Simulation summary

Compound; Symmetry; System; Functional; Net magnetic moment [μB per atom]; measured
nickel monoaluminide; P4/mmm, tetragonal; on the lattice of TiAl; LDA; 0.0; -
Li2Al5H; I4mm, tetragonal; -; r2SCAN; 0.0; -
LiEuF3; Pnma, orthorhombic; -; r2SCAN; 1.4; -
UNpTi; P-6m2, hexagonal; -; r2SCAN; 0.0; -
Th3Cd2C; Pmmm, orthorhombic; -; r2SCAN; 0.0; -
Tl4CdF6; R-3, rhombohedral; -; HSEsol; 0.0; -
MnTaF6; P-1, triclinic; -; r²SCAN+U; 0.5; -
NaCaN; P4_2/mmc, tetragonal; -; r2SCAN; 0.0; -
chromium(III) telluride; R-3, rhombohedral; -; AM05; 0.0; Cr2Te3 (P-31c): net moment = 0.8 μB/atom (from magnetisation measurements)
KCu2VSe4; Ama2, orthorhombic; -; r2SCAN; 0.0; -
potassium tricyanomethanide; P-1, triclinic; -; r2SCAN; 0.0; -
Cs4ThO4; I4/mmm, tetragonal; -; r2SCAN; 0.0; -
ZrSe2S; P2_1/m, monoclinic; -; HSE06+D3; 0.0; -
ZrCd2Tl; P4/mmm, tetragonal; -; r2SCAN; 0.0; -
PbB6O10; C2/c, monoclinic; -; HSE06; 0.0; -
wolframite-type manganese molybdate; -; -; PBE; 0.0; -